SrLa2Se3 (space group P-3m1) by r2SCAN+rVV10 -> distance to the convex hull 18 meV atom⁻¹, atomization energy per atom 5.38 eV atom⁻¹, electronic DOS g(E_F) 0.39 per eV per atom, Sommerfeld parameter γ from the bare DOS at E_F 5.46 mJ/(mol K²), density 5.79 g cm⁻³
Zr3MnRu2 (space group P4/mmm) by r²SCAN -> distance to the convex hull 51 meV atom⁻¹, atomization energy per atom 5.95 eV atom⁻¹, electronic DOS g(E_F) 0.49 per eV per atom, Sommerfeld parameter γ from the bare DOS at E_F 6.90 mJ/(mol K²), density 8.38 g cm⁻³
Sc4ZrRu (space group P4/mmm) by r²SCAN -> distance to the convex hull 41 meV atom⁻¹, atomization energy per atom 4.90 eV atom⁻¹, electronic DOS g(E_F) 0.91 per eV per atom, Sommerfeld parameter γ from the bare DOS at E_F 12.84 mJ/(mol K²), density 4.66 g cm⁻³
NdPdGa (space group Pnma) by r²SCAN -> distance to the convex hull 0.0 meV atom⁻¹, electronic DOS g(E_F) 0.57 per eV per atom, Sommerfeld parameter γ from the bare DOS at E_F 4.02 mJ/(mol K²), density 8.50 g cm⁻³
TiIrZn (space group P-3m1) by r2SCAN+DMFT at 600 K with a fixed double counting -> spectral weight on magnetic ions normalised to the total at the poorer edge of the DMFT energy gap, assigned 0 if there is no gap or a broad band sets it 0.00 %, electronic heat capacity coefficient by DMFT 1.5 mJ/(mol K²)
monoclinic NiP2 (space group C2/c) by PET-OMAD-S (machine-learned potential) -> softest optical mode frequency at q = 0 (negative if unstable) 122.3 cm^-1, directionally averaged linear coefficient of thermal expansion (CTE) at 300 K 3.095 ppm/K, heat-capacity-weighted average of the mode Grüneisen parameters at 300 K 0.388, C_p at 300 K 62.01 J/(mol K), absolute entropy at 298.15 K 63.66 J/(mol K); vs lab value: standard entropy 73.3 J/(mol K) (298 K); NiP2 (cubic pyrite type, Pa-3): heat capacity 66.96 J/(mol K) (ceramic, 303.64 K, calorimetry with 4He cooling)
ZrNi2Ge (space group P63/mmc) by PBEsol+DMFT -> γ 9.540 mJ/(mol K²)
ZrCoPtZn (space group F-43m), on the lattice of ZrCoNiZn by PBEsol+DMFT -> γ 15.368 mJ/(mol K²)
Ca3PdBi3 (space group C2/m) by r2SCAN+rVV10 -> distance to the convex hull 63 meV atom⁻¹, atomization energy per atom 3.50 eV atom⁻¹, electronic DOS g(E_F) 0.37 per eV per atom, Sommerfeld parameter γ from the bare DOS at E_F 6.09 mJ/(mol K²), density 7.11 g cm⁻³, SOC-corrected formation energy -0.810 eV atom⁻¹
K2BiPaO6 (space group Fm-3m) by PET-MAD, harmonic, on a structure that the potential relaxed and DFT didn't -> first phononic band gap edge ratio from a machine-learned interatomic potential (upper/lower, 1 when there is no gap) 1.36, vibrational zero-point energy calculated with a machine learning force field 49.9 meV atom⁻¹, vibrational contribution to the entropy at T = 298 K (ML potential) 257 J/(mol K), octahedral tilt mode frequency (machine-learned potential, negative if imaginary) 38 cm^-1
Sr2NiPdAs4 (space group Amm2) by r²SCAN -> distance to the convex hull 11 meV atom⁻¹, atomization energy per atom 3.82 eV atom⁻¹, electronic DOS g(E_F) 0.30 per eV per atom, Sommerfeld parameter γ from the bare DOS at E_F 5.68 mJ/(mol K²), density 6.30 g cm⁻³
BaAuZn (space group P63/mmc) by r²SCAN -> distance to the convex hull 0.0 meV atom⁻¹, atomization energy per atom 2.90 eV atom⁻¹, electronic DOS g(E_F) 0.71 per eV per atom, Sommerfeld parameter γ from the bare DOS at E_F 5.01 mJ/(mol K²), density 7.94 g cm⁻³, SOC-corrected formation energy -0.600 eV atom⁻¹
Mg3Rh2PdIn3 (space group P-62m) by r²SCAN -> distance to the convex hull 65 meV atom⁻¹, atomization energy per atom 3.49 eV atom⁻¹, electronic DOS g(E_F) 0.40 per eV per atom, Sommerfeld parameter γ from the bare DOS at E_F 8.46 mJ/(mol K²), density 7.62 g cm⁻³
Ba2GaPbN (space group P21/m) by r2SCAN+rVV10, harmonic, at constant volume -> lattice specific heat at 298 K in the harmonic approximation (r2SCAN) 117.0 J/(mol K)
ScHf3Zr2CuTe2 (space group Amm2), element: Te by r2SCAN+rVV10, harmonic -> upper edge divided by lower edge of the lowest-frequency gap in the r2SCAN phonon spectrum (set to 1 without a gap) 1, zero-point energy E_ZP from r2SCAN phonons 27.3 meV atom⁻¹, vibrational entropy S_vib at 298 K (r2SCAN) 323.1 J/(mol K), r2SCAN Te-projected mean phonon frequency ⟨ω⟩ 141 cm^-1, tellurium mean force constant ⟨F⟩ calculated with r2SCAN 163 N/m, RMS displacement of Te along one axis at 0 K (r2SCAN) 0.0326 Å
Sr2CaGa4 (space group Immm) by r²SCAN -> distance to the convex hull 34 meV atom⁻¹, atomization energy per atom 2.95 eV atom⁻¹, electronic DOS g(E_F) 0.55 per eV per atom, Sommerfeld parameter γ from the bare DOS at E_F 9.10 mJ/(mol K²), density 4.24 g cm⁻³
Ni5O8 (space group R-3m) by r2SCAN+U -> vibrational contribution to the entropy at 50 K 6 J/(mol K), vibrational contribution to the entropy at 100 K 30 J/(mol K), vibrational contribution to the entropy at 200 K 101 J/(mol K), vibrational contribution to the entropy at 298 K 178 J/(mol K), vibrational contribution to the entropy at 600 K 363 J/(mol K), vibrational contribution to the entropy at 1000 K 519 J/(mol K)
V3P (space group Pm-3n) by PBEsol+DMFT -> γ 4.844 mJ/(mol K²)
Ti3PtO (space group Cmcm) by r²SCAN -> distance to the convex hull 25 meV atom⁻¹, atomization energy per atom 6.12 eV atom⁻¹, electronic DOS g(E_F) 0.70 per eV per atom, Sommerfeld parameter γ from the bare DOS at E_F 8.25 mJ/(mol K²), density 8.62 g cm⁻³, SOC-corrected formation energy -1.611 eV atom⁻¹
Co3Al (space group P-6m2), (11-20) surface, 3.8 Å film by PBEsol+DMFT -> γ 94.44 mJ/(mol K²)
Sc5Rh6Au (space group Immm) by r²SCAN -> distance to the convex hull 0.0 meV atom⁻¹, atomization energy per atom 5.63 eV atom⁻¹, electronic DOS g(E_F) 0.33 per eV per atom, Sommerfeld parameter γ from the bare DOS at E_F 9.2 mJ/(mol K²), density 8.87 g cm⁻³, SOC-corrected formation energy -0.949 eV atom⁻¹
Al2SiTe (space group I-42d) by r2SCAN+rVV10 -> vibrational contribution to the entropy at 50 K 12.4 J/(mol K), vibrational contribution to the entropy at 100 K 37.2 J/(mol K), vibrational contribution to the entropy at 200 K 81.2 J/(mol K), vibrational contribution to the entropy at 298 K 114.0 J/(mol K), vibrational contribution to the entropy at 600 K 178.8 J/(mol K), vibrational contribution to the entropy at 1000 K 228.8 J/(mol K)
CaRu2Ni3 (space group P6/mmm) by PBEsol+DMFT -> γ 58.518 mJ/(mol K²)
Eu(OH)2I (space group P21/m) by r2SCAN+rVV10 -> distance to the convex hull 0.0 meV atom⁻¹, atomization energy per atom 4.21 eV atom⁻¹, electronic DOS g(E_F) 0.75 per eV per atom, Sommerfeld parameter γ from the bare DOS at E_F 10.56 mJ/(mol K²), density 5.84 g cm⁻³, SOC-corrected formation energy -1.854 eV atom⁻¹
Y4Ga2C (space group I4/mmm) by r²SCAN -> distance to the convex hull 102 meV atom⁻¹, atomization energy per atom 4.81 eV atom⁻¹, electronic DOS g(E_F) 0.08 per eV per atom, Sommerfeld parameter γ from the bare DOS at E_F 1.33 mJ/(mol K²), density 5.00 g cm⁻³
Nb2Ni2Sn (space group Cmmm) by r²SCAN -> distance to the convex hull 79 meV atom⁻¹, atomization energy per atom 5.28 eV atom⁻¹, electronic DOS g(E_F) 0.58 per eV per atom, Sommerfeld parameter γ from the bare DOS at E_F 6.85 mJ/(mol K²), density 9.06 g cm⁻³, SOC-corrected formation energy -0.193 eV atom⁻¹
Ir4Co (space group I4/m) by PBEsol+DMFT -> γ 20.815 mJ/(mol K²)
Bi-2223 (Sr2Ca2Bi2Cu3O10) by r²SCAN -> distance to the convex hull 81 meV atom⁻¹, atomization energy per atom 4.62 eV atom⁻¹, electronic DOS g(E_F) 0.11 per eV per atom, Sommerfeld parameter γ from the bare DOS at E_F 4.9 mJ/(mol K²), density 6.46 g cm⁻³, SOC-corrected formation energy -1.825 eV atom⁻¹; vs lab value: density 6500 kg/m³, or 6.5 g/cm³ (Bi2223)
BiInO2 (space group P63/mmc) by r²SCAN -> distance to the convex hull 67 meV atom⁻¹, atomization energy per atom 3.95 eV atom⁻¹, electronic DOS g(E_F) 0.13 per eV per atom, Sommerfeld parameter γ from the bare DOS at E_F 1.24 mJ/(mol K²), density 8.81 g cm⁻³, SOC-corrected formation energy -1.320 eV atom⁻¹
Sc4IrAl12 (space group Im-3m) by r²SCAN -> distance to the convex hull 58 meV atom⁻¹, atomization energy per atom 4.45 eV atom⁻¹, electronic DOS g(E_F) 0.31 per eV per atom, Sommerfeld parameter γ from the bare DOS at E_F 12.4 mJ/(mol K²), density 3.94 g cm⁻³, SOC-corrected formation energy -0.543 eV atom⁻¹
Y2MgSn9 (space group P4/mmm) by r²SCAN -> distance to the convex hull 116 meV atom⁻¹, atomization energy per atom 3.51 eV atom⁻¹, electronic DOS g(E_F) 0.44 per eV per atom, Sommerfeld parameter γ from the bare DOS at E_F 12.5 mJ/(mol K²), density 6.82 g cm⁻³, SOC-corrected formation energy -0.234 eV atom⁻¹
Ba2GdCmO6 (space group Fm-3m) by r²SCAN -> distance to the convex hull 34 meV atom⁻¹, atomization energy per atom 5.92 eV atom⁻¹, electronic DOS g(E_F) 0.16 per eV per atom, Sommerfeld parameter γ from the bare DOS at E_F 0.45 ×10⁻⁴ k_B/K per atom, density 7.67 g cm⁻³, total moment μ_tot 0.00 μB per formula unit